Simulation summary

cubic Laves phase LaRu2 | GGA-PBE | volume 19.1 Å³/atom; vs expt.: volume = 19.49 Å³/atom (diffraction)
GaCl3 in R-3c | PET-OMAD-S (machine-learned potential) | volume 20.9 Å³/atom; vs expt.: GaCl3 (C2/m): volume = 29.31 Å³/atom (diffraction)